Computed values

AlCo₈Nb₃ (P3m1) | r²SCAN | cell volume per atom 13 A^3/atom
Ag₂CdSiTe₄ (I4̄) | HSE06+D3 | cell volume per atom 30 A^3/atom
L12 Pd₃Ti (Pm3̄m), uniaxial strain ∥ [111]: -3.6% | LDA | cell volume per atom 14 A^3/atom; vs lab value: unstrained Pd3Ti (Pm-3m): volume = 13.94 Å³/atom (diffraction)
BiBr₅IInRb₂ (P1) | PBEsol | cell volume per atom 40 A^3/atom
Ag₂Al (C2/m) | EAM (force field) | cell volume per atom 17 A^3/atom
CuInSe₃Sr (P2₁/m) | PET-OMAD-S+D3(BJ) (machine-learned potential) | cell volume per atom 23 A^3/atom
NbV5Zn2 (P-4m2) | r²SCAN | cell volume per atom 14 A^3/atom
BrPSn₂ (R3̄m) | r2SCAN+rVV10 | cell volume per atom 27 A^3/atom
CuSr₂Zn₂ (C2/m) | r²SCAN | cell volume per atom 27 A^3/atom
Ge₃La₂Zn₆ (P6̄2m) | r²SCAN | cell volume per atom 19 A^3/atom; vs lab value: volume = 19.41 Å³/atom (diffraction)
Al₄O₇V (Cmcm) | r2SCAN+U | cell volume per atom 11 A^3/atom
O₄TiW (Imm2) | PBEsol | cell volume per atom 16 A^3/atom